First-principles data

LaPdSi (P213) by GGA-PBEsol => cell volume per atom 22 Å³/atom
B1 VC by PET-OMAD-S (machine-learned potential) => cell volume per atom 9 Å³/atom [measured: volume = 9.14 Å³/atom (diffraction)]